Calculated properties

Formula & Space group & Functional & Remark & Bulk modulus divided by modulus of rigidity & Compressional wave velocity [km/s] & v_t [km/s] & Average acoustic velocity [km/s] & Debye temperature [K] & Minimum lattice thermal conductivity [W m-1 K-1] & expt. \\
\hline
Sr2Ti2Sb2OF2 & I4/mmm & r²SCAN & metallic, and in good metals electrons carry most of the heat & 1.63 & 4.96 & 2.88 & 3.20 & 352 & 0.82 & Debye temperature 249 K (calorimetric, low-temperature heat capacity fit) \\